DFT-r2SCAN predicts that CuMg3Ni3O8 [P-1] has a formation enthalpy of -1.8 eV/atom.
In experiments on FeO (Fm-3m), the formation enthalpy is -272 kJ/mol (powder, tabulated thermochemical value). r²SCAN+U predicts that FeO [P42/m] has a formation enthalpy of -1.3 eV/atom.
DFT-HSE06 predicts that BiO2Tl [P2] has a calculated smallest valence-to-conduction band separation at the same k-point of 2.56 eV, a mass density of 8.39 g cm⁻³ and an E_compound − E_competing phases of 27 meV atom⁻¹.
DFT-PBEsol gives AuCaLiPb [F-43m] a smallest principal value of the phonon-limited resistivity tensor at 300 K of 57.16 μΩ cm, a ratio of the largest to the smallest principal resistivity of 1.00, a Ziman resistivity ρe-ph at T = 77 K of 13.32 μΩ cm, a temperature coefficient of the phonon-limited resistivity at 300 K of 0.34 % per K, a τ_Drude(300 K) of 14.0 fs and a Drude plasma frequency ωp from PBEsol of 2.47 eV.
r²SCAN+rVV10 predicts that TlPb2SbTe4 [Cmmm] has a calculated band gap Eg of 0.4 eV.
DFT-PBEsol gives AsBIn2P2 [I-4m2] a frequency of the lowest Γ-point optical mode (negative values denote imaginary frequencies) of 41.90 cm-1.
r²SCAN with independent particles and HSE06's gap, where absorption reaches 1 per μm gives Ag3O4V [R3c] (gap: HSE06, wavelength: 589, thickness: 500) (remark: by direct transitions alone, 0.41 eV above the indirect gap) a photon energy at which the absorption coefficient reaches 1 μm⁻¹ of 2.77 eV.
When unstrained NaRhO2 (R-3m) is measured, the volume is 10.75 Å³/atom (diffraction). DFT-PBEsol gives O3-NaRhO2 [R-3m] (+1% biaxial strain in the (11-20) plane) a V/N of 11 Å^3/atom.
DFT-r2SCAN gives HTi [Fm-3m] a mass density of 4.44 g cm⁻³, an E_compound − E_competing phases of 56 meV atom⁻¹ and an electronic density of states at the Fermi level N(EF) of 0.78 per eV per atom.
DFT-PBEsol predicts that Ag2Sc [I4/mmm] (lattice fixed to that of ScCu2) has a basal-plane ρλ of 13.19 10⁻¹⁶ Ω m² and a (ρλ)_c of 17.56 10⁻¹⁶ Ω m².
r²SCAN+rVV10 gives CdFeS2 [I-42d] a V/N of 22 Å^3/atom.
r²SCAN+U predicts that Mn2Mo2O7F2 [P2/m] has a mass density of 4.14 g cm⁻³ and an E_compound − E_competing phases of 71 meV atom⁻¹.
Experimentally, Ba2O6TaY (Fm-3m) has a band gap of 4.6 eV (powder, diffuse reflectance). r²SCAN+rVV10 predicts that double perovskite Ba2O6TaY [Fm-3m] has a calculated band gap Eg of 4.0 eV.
In the lab, CuI (F-43m) shows a volume of 29.08 Å³/atom (diffraction). r²SCAN+rVV10 gives CuI [P-43m] a V/N of 26 Å^3/atom.
DFT-r2SCAN predicts that AlB2N3 [I-4m2] has a calculated band gap Eg of 3.8 eV.
PBE0 predicts that ordered Sn0.5Si0.25Ge0.25O2 [P1] (-1.6% biaxial strain parallel to (010)) has a calculated band gap Eg of 5.0 eV.
DFT-r2SCAN gives Cr2GeRu [F-43m] a formation enthalpy of -0.1 eV/atom.
optB88-vdW gives antifluorite Li2Te [Fm-3m] a frequency of the lowest Γ-point optical mode (negative values denote imaginary frequencies) of 259.7 cm-1.
DFT-HSE06 gives Cl4I2PdTl2 [I4/mmm] a calculated smallest valence-to-conduction band separation at the same k-point of 1.29 eV.
Boltzmann equation in r²SCAN predicts that CCl2OTh2 [P-4m2] (temperature: 300) has an isotropic average of the lattice thermal conductivity tensor at 300 K (Boltzmann transport, r2SCAN meta-GGA) of 4.19 W m-1 K-1.
When Li2S (Fm-3m) at ambient pressure is measured, the highest zone-centre phonon is 373 cm⁻¹ (powder, Raman spectroscopy). DFT-PBE predicts that antifluorite Li2S [Fm-3m] (at 15 GPa) (remark: without LO-TO splitting) has a top zone-centre optical mode of 497 cm-1.
DFT-r2SCAN gives EuHgPb [P63mc] a shear modulus G of 23.8 GPa and an elastic modulus of 60 GPa.
DFT-PBEsol predicts that Ga3GeZr5 [P63/mcm] has a formation enthalpy of -0.7 eV/atom.
In experiments on SeZn (zincblende, F-43m) at ambient pressure, the hole mass is 0.6 m_e. DFT-PBEsol gives cubic SeZn (at 1.5 GPa) a hole eff. mass (directional harmonic avg.) of 0.225 m_0.